Simulation summary

compound & symmetry & system & functional & result & experiment \\
\hline
TaNb3 & P4/mmm & - & PET-OMat-S (machine-learned potential) & lowest ω$_{opt}$(Γ) (< 0 if imaginary) 89.80 1/cm & - \\
gamma′-Co$_{3}$Ta & - & - & PET-OMAD-S (machine-learned potential) & lowest ω$_{opt}$(Γ) (< 0 if imaginary) 181.2 1/cm & - \\
ReAl2 & P63/mmc & - & PBEsol & lowest ω$_{opt}$(Γ) (< 0 if imaginary) 102.8 1/cm & - \\
Pb$_{2}$S$_{2}$SeSn & I4/mmm, no. 139 & ε$_{biax}$ = +0.75% in the (001) plane & PBEsol & lowest ω$_{opt}$(Γ) (< 0 if imaginary) 24.01 1/cm & - \\
TiSiC2 & P-4m2 & - & PET-OMat-S (machine-learned potential) & lowest ω$_{opt}$(Γ) (< 0 if imaginary) 241.8 1/cm & - \\
Al$_{3}$Rh & Pm$\bar{3}$m, no. 221 & - & PET-OMat-S (machine-learned potential) & lowest ω$_{opt}$(Γ) (< 0 if imaginary) 123.7 1/cm & - \\
CuPt-ordered GaP$_{0.5}$As$_{0.5}$ & - & uniaxial strain ε = +1.5% along [11$\bar{2}$0] & MACE-MPA-0+D3(BJ) (machine-learned potential) & lowest ω$_{opt}$(Γ) (< 0 if imaginary) 71.35 1/cm & - \\
NiSn$_{2}$ & P$\bar{3}$m1, no. 164 & - & MACE-MPA-0 (machine-learned potential) & lowest ω$_{opt}$(Γ) (< 0 if imaginary) 74.15 1/cm & - \\
CHfNZr & P4/mmm, no. 123 & - & PBEsol & lowest ω$_{opt}$(Γ) (< 0 if imaginary) 186.9 1/cm; ab-plane electron-phonon resistivity at 300 K 13.13 μΩ-cm; c-axis electron-phonon resistivity at 300 K 11.28 μΩ-cm; e-ph coupling constant 0.438; conduction-electron mean free path at 300 K 9.630 nm & - \\
ordered Zr$_{0.5}$Ti$_{0.5}$Si & Pmn2$_{1}$, no. 31 & - & PBE & lowest ω$_{opt}$(Γ) (< 0 if imaginary) 156.3 1/cm & - \\
ordered HgSe$_{0.25}$Te$_{0.75}$ & P$\bar{4}$m2, no. 115 & - & Stillinger-Weber (force field) & lowest ω$_{opt}$(Γ) (< 0 if imaginary) 36.52 1/cm & - \\
ordered Hg$_{0.5}$Zn$_{0.5}$Se & P3m1, no. 156 & - & PBEsol & lowest ω$_{opt}$(Γ) (< 0 if imaginary) 28.72 1/cm & - \\
cubic cadmium(II) fluoride & - & ε$_{biax}$ = +0.75% in the (001) plane & PBEsol & lowest ω$_{opt}$(Γ) (< 0 if imaginary) 210.3 1/cm; Tr(κ$_{L}$)/3 at 300 K 3.347 W m-1 K-1; phonon thermal conductivity perpendicular to the c-axis at 300 K 3.320 W m-1 K-1; κ$_{L}$ along the c axis at 300 K 3.401 W m-1 K-1; isotropic average of the lattice thermal conductivity tensor at 300 K in the absence of isotopic disorder 3.353 W m-1 K-1 & unstrained CdF2 (Fm-3m): thermal conductivity 4.4 W/(m K) (300 K, steady-state longitudinal heat flow), thermal conductivity 4.3 W/(m K) (300 K) \\
AlCNbW & P6$_{3}$mc, no. 186 & - & PBEsol & lowest ω$_{opt}$(Γ) (< 0 if imaginary) 68.65 1/cm; ab-plane electron-phonon resistivity at 300 K 12.94 μΩ-cm; c-axis electron-phonon resistivity at 300 K 41.38 μΩ-cm; e-ph coupling constant 0.368; conduction-electron mean free path at 300 K 7.896 nm & - \\
Al$_{2}$As$_{2}$La & P$\bar{3}$m1, no. 164 & - & PET-OMat-S (machine-learned potential) & lowest ω$_{opt}$(Γ) (< 0 if imaginary) 107.1 1/cm & - \\
TiTa2Ru3 & P4/mmm & - & MACE-MPA-0 (machine-learned potential) & lowest ω$_{opt}$(Γ) (< 0 if imaginary) 47.88 1/cm & - \\